Formula; Symmetry; System; Functional; Result; experiment
tetragonal Cs₂MoCl₆ (cesium hexachloromolybdate(IV)); I4/mmm, No. 139; -; r2SCAN+rVV10; magnetic moment per atom 0.00 μB/atom; -
orthorhombic Cr₈Al₃B₆; Cmmm, No. 65; -; DFT (r2SCAN); enthalpy of formation -0.33 eV per atom; -
MgSn2GeO4; Pm; sheet, 1 layer; rVV10; cleavage energy E_cl 0.44 J/m^2; -
AuIn2; Fm-3m; -; PET-OMat-S (machine-learned potential); volume 24.5 Å³ per atom; volume = 22.91 Å³/atom (diffraction)
monoclinic Hf₂ZrTiO₈; C2/m, No. 12; -2.25% biaxial strain in the (001) plane, other dimensions held; DFT (PBE); calculated E_g^dir 2.650 eV; -
tetragonal Cd₂ZnS₂Se; I4̄m2, No. 119; -; DFT (PBEsol); "lowest optical phonon frequency at Γ (imaginary shown as negative) 41.05 cm^-1; mean κ_lat (T = 300 K) 5.848 W/(m·K); κ_lat ⊥ c at 300 K 6.586 W/(m·K); isotropic average of the lattice thermal conductivity tensor at 300 K in the absence of isotopic disorder 5.996 W/(m·K)"; -
L12 ScGa₃; Pm3̄m, No. 221; -2.25% biaxial strain in the (111) plane, other dimensions held; DFT (PBEsol); "lowest optical phonon frequency at Γ (imaginary shown as negative) 140.0 cm^-1; 300 K lattice-scattering resistivity in the basal plane 10.57 μΩ cm; ρ_ph(300 K) along c 10.18 μΩ cm; 300 K electron mean free path 10.26 nm"; -
trigonal Ba₃Zn₂Cd; P3̄m1, No. 164; -; DFT (LDA); volume 31.5 Å³ per atom; -